Calculated properties

Compound  Symmetry  System  Functional  Remark  Formation energy [eV per atom]  measured
RuCu4Ag4  I4/mmm  -  GGA-PBEsol  -  0.30  -
MnTeO4  P2/c  -  r²SCAN+U  -  -1.51  -
Hg3Te2Br2  I2_13  -  r²SCAN+rVV10  -  -0.41  -
In4SnS8  R3m  -  r²SCAN+rVV10  -  -0.70  -
Zr2WO6  P4_2/nmc  -  r²SCAN+U  -  -3.17  -
GaAlPAs  Pmm2  -  r²SCAN  -  -0.58  -
FrK2Sc(PO4)2  P-3m1  -  r²SCAN  -  -2.77  -
B4PAs2Sb  Pmm2  -  MS1  -  -0.05  -
AgAl5Te8  C2  -  r²SCAN+rVV10  -  -0.49  -
Fe3Sn  Pmmn  -  r²SCAN  -  0.12  -
BaCuSb  P6_3/mmc  -  r²SCAN+rVV10  -  -0.84  -
ordered FeSe1.5S0.5  P2_1  -  r²SCAN+rVV10  -  -0.38  -
K3Ag3P2  R-3m  -  r²SCAN+rVV10  -  -0.39  -
TaTiNbW4Cr  R-3m  100% unlike-species pairs, R-3m ordering  MACE-MPA-0 (machine-learned potential)  -  -0.01  -
BaMn2Al2  I4/mmm  -  r²SCAN  -  -0.02  -
HfZr2Ti3Al6  C2/m  -  HSE  -  -0.44  -
CaIn2TiO6  R3  -  r²SCAN  -  -2.55  -
CdZn15Si8O32  P1  -  r²SCANh  -  -2.27  -
calcite-type FeCO3  -  -  r²SCAN+D3  D3 may have made this false  -1.47  formation enthalpy -750.7 kJ/mol (calcite structure, powder, 298 K, transposed temperature drop calorimetry with thermodynamic cycle)
GaHf3N5  Cmcm  -  r²SCAN  -  -1.46  -
Rb4Ga4Ge19  P-43n  -  r²SCAN  -  -0.19  -
AlN  F-43m  -  HSE06+D3  -  -1.57  AlN (hexagonal, P63mc): formation enthalpy -318.2 kJ/mol
Ga4BP5  R3m  -  optB86b-vdW  doubtful: it includes the strain energy of another functional's geometry  -0.27  -
BeHgCuSe3  Imm2  -  GGA-PBEsol  -  -0.31  -
Ni3AgCu2Al2  R3m  -  r²SCAN+rVV10  doubtful: it includes the strain energy of another functional's geometry  -0.18  -
CsTa9Mo6N18  P-62m  -  r²SCAN+rVV10  -  -0.98  -
BaLaCuS3  P2_1/m  -  PET-MAD-S 1.6 (machine-learned potential)  -  -2.00  -
Y2MgAl3  P6_3/mmc  -  r²SCAN  -  -0.45  -
Cu2CdSiSe4  Pmn21  -  GGA-PBEsol  -  -0.36  -
Co8Fe4SiGe3  Pm-3m  -  GGA-PBEsol  -  -0.18  -
Mg2TiGeSe6  R3  -  r²SCAN  -  -0.93  -
Fr2CuAgTiSe4  C222  -  PET-MAD-S 1.6+D3(BJ) (machine-learned potential)  -  -1.08  -